Calculated properties

Compound, Space group, Functional, Result, experimental value
As2MnZn2, "P-3m1, #164", HSE, calculated smallest direct gap 1.43 eV, -
SeTl, "I4/mcm, #140", HSE06+D3, calculated smallest direct gap 0.91 eV; calculated band gap with SOC 0.28 eV; D_calc 8.74 g/cm^3; energy relative to competing phases -40 meV per atom, "smallest direct gap = 0.99 eV (in the basal plane, polarised optical measurement), band gap = 0.74 eV (298 K), density = 8.2 g/cm³ (tetragonal)"